Simulation summary

With r2SCAN meta-GGA, we obtain for interstitial H in Sc2Rh3Si5 [P4/mnc] a binding energy of a single interstitial H atom of -0.30 eV, a change in cell volume induced by one extra hydrogen atom of 3.2 Å³ and a M_tot(host cell + one H atom) − M_tot(host cell) of 0.00 Bohr magnetons.
With r2SCAN meta-GGA, we obtain for B2 CoAl [Pm-3m] (-1% uniaxial strain along [001]) (remark: doubtful) an average Fermi velocity of 2.943 10⁵ m/s.
With r2SCAN meta-GGA, we obtain for Sr3Y5Pt8 [#221] a theoretical density of 10.63 g/cm3, a decomposition energy (negative if stable) of 116 meV/atom, an atomisation energy per atom of 5.53 eV atom⁻¹ and a Fermi-level density of states of 0.45 per eV per atom.
With r²SCAN+rVV10, we obtain for CsBe4SbAs2 [#123] a theoretical density of 4.58 g/cm3, a decomposition energy (negative if stable) of 73 meV/atom and an atomisation energy per atom of 3.38 eV atom⁻¹.
Calculations on B3 beryllium selenide (under 3 GPa) with PET-OMat-S (machine-learned potential) yield a cell volume per atom of 17 Å³ per atom.
Calculations on NaCl-type lanthanum monosulphide with DFT (PBE) yield a cell volume per atom of 26 Å³ per atom. As measured, it has a volume of 25.08 Å³/atom (diffraction).
With r²SCAN+rVV10, we obtain for ordered Sb2Te1.5Se1.5 [#160] a magnetic moment per atom of 0.0 Bohr magnetons per atom.
With r²SCAN+rVV10, we obtain for Pb2SO5 [#12] (uniaxial [010] strain of -3%) a directionally averaged hole effective mass (harmonic mean) of 1.462 m_e, an energy difference ΔE with respect to the unstrained lattice of 3.317 meV/atom and a longitudinal stress in uniaxial tension (+) or compression (−) of -2.343 GPa.
With r²SCAN+rVV10, we obtain for BaThBr6 [C2/c] a theoretical density of 4.84 g/cm3, a decomposition energy (negative if stable) of 61 meV/atom and an atomisation energy per atom of 4.32 eV atom⁻¹.
Calculations on Mg2SbI [#164] with r²SCAN+rVV10 yield a magnetic moment per atom of 0.0 Bohr magnetons per atom.
Calculations on Sn2OF2 [C2/m] with r²SCAN+rVV10 with independent particles and HSE06's gap yield an IPA optical dielectric constant of 4.48, an Abbe number of 11.1, a spread in the absorption edge across light polarizations of 0.48 eV, a theoretical maximum solar cell efficiency for a film 500 nm thick of 2.3 % and an α(589 nm) of 0.00 per μm.
Calculations on Sr2Fe(CN)2 [#38] with r2SCAN meta-GGA yield a theoretical density of 4.29 g/cm3, an atomisation energy per atom of 5.08 eV atom⁻¹ and a Fermi-level density of states of 0.208 per eV per atom.
With DFT (PBE), we obtain for trimanganese silicide (Mn3Si) [#223] a magnetic moment per atom of 0.0 Bohr magnetons per atom.
With r2SCAN meta-GGA, we obtain for β-gallium monosulfide [#194] a high-frequency dielectric constant of 5.86. Experiment gives GaS (P63/mmc) an electronic permittivity of 6.54 (beta, hexagonal layered, single crystal, in the basal plane, 300 K, refractive index dispersion from transmission and reflection).
Calculations on NiPdF4 [#65] with r²SCAN+U yield a magnetic moment per atom of 0.0 Bohr magnetons per atom.
With r2SCAN meta-GGA, we obtain for CaTh2NbSn5 [#63] a theoretical density of 8.21 g/cm3, a decomposition energy (negative if stable) of 74 meV/atom, an atomisation energy per atom of 4.58 eV atom⁻¹ and a Fermi-level density of states of 0.37 per eV per atom.
With DFT (PBEsol), we obtain for BaSbTe2 [P4/mmm] a theoretical density of 6.92 g/cm3 and a Fermi-level density of states of 0.47 per eV per atom.
With r2SCAN meta-GGA, we obtain for ZrOs [Pm-3m] an e-ph coupling constant of 0.112 and an electron mean free path at 300 K of 57.30 nm.
Calculations on ScAlN2 [C2/m] with PET-OMAD-S (machine-learned potential) yield an elastic-constant Debye temperature T_D of 701.5 K.
With GW (G0W0@PBE), we obtain for zinc-blende AlP [F-43m] a theoretical smallest valence-to-conduction band gap at the same k-point of 4.187 eV. In experiments on it, the smallest direct gap is 3.62 eV.
Calculations on PMW (Pb2MgWO6) [#146] with HSE06 hybrid DFT yield a static dielectric constant κ of 97. Experimentally, Pb2MgWO6 (Pnma) has a static permittivity of 140 (ceramic, 298 K, approximate value).
With r²SCAN+U, we obtain for manganous sulfate (MnSO4) [#121] an E_form of -1.8 eV atom⁻¹. Measurements on MnSO4 (Cmcm) find a formation enthalpy of -1064 kJ/mol (298 K).
With r2SCAN meta-GGA, we obtain for Cs5Pb2F9 [#155] a decomposition energy (negative if stable) of 23 meV/atom.
Calculations on ordered LuCuSe1.5S0.5 [#4] with r2SCAN meta-GGA yield a cell volume per atom of 20 Å³ per atom.
With isotropic Eliashberg theory in PBEsol, we obtain for Ra2Pt [#227] a T_c (isotropic Migdal–Eliashberg) of 0.0 K.
Calculations on carbon (C) [#227] (under 9 GPa) with DFT (PBEsol) yield a Poisson's ratio (Voigt–Reuss–Hill average) of 0.091, a v_L (polycrystal) of 18.28 km s⁻¹, a transverse wave speed c_T in a polycrystalline solid of 12.27 km s⁻¹ and an elastic-constant Debye temperature T_D of 2258 K. Experiment gives C (Fd-3m) at ambient pressure a Debye temperature of 2230 K (compiled low-temperature limit). Experiment gives C (diamond, Fd-3m) at ambient pressure a Poisson's ratio of 0.07 (CVD), a longitudinal speed of sound of 18.2 km/s (298 K) and a transverse speed of sound of 12.8 km/s.
With r2SCAN meta-GGA, we obtain for Zr3Al2 [P42/mnm] a cell volume per atom of 20 Å³ per atom.
Calculations on fcc palladium with vdW-DF2 yield an elastic stiffness constant C44 of 40.86 GPa, a Poisson's ratio (Voigt–Reuss–Hill average) of 0.402, a v_L (polycrystal) of 3.648 km s⁻¹, a transverse wave speed c_T in a polycrystalline solid of 1.476 km s⁻¹ and an elastic-constant Debye temperature T_D of 192.5 K. As measured, it has a C44 of 71.7 GPa (single crystal, 300 K, adiabatic), a Poisson's ratio of 0.39 (fcc, 298 K, annealed), a longitudinal speed of sound of 4372 m/s (polycrystal, 293 K), a transverse speed of sound of 2.005 km/s (cubic, 0 K) and a Debye temperature of 274 K (bulk value).
Calculations on NaAlVO4F [#15] with r2SCAN meta-GGA yield a theoretical density of 3.33 g/cm3, a decomposition energy (negative if stable) of -32 meV/atom and an atomisation energy per atom of 5.64 eV atom⁻¹.
Calculations on RuAgCu2 [P4/mmm] with DFT (PBE) (remark: doubtful: it includes the strain energy of another functional's geometry) yield an E_form of 0.3 eV atom⁻¹.
Calculations on Sr2CaNBi [#123] with DFT (PBEsol) yield an elastic-constant Debye temperature T_D of 304.1 K.
Calculations on Ga2O3 [Cc] with r2SCAN meta-GGA yield an E_form of -2.1 eV atom⁻¹. When Ga2O3 (C2/m) is measured, the formation enthalpy is -1079 kJ/mol.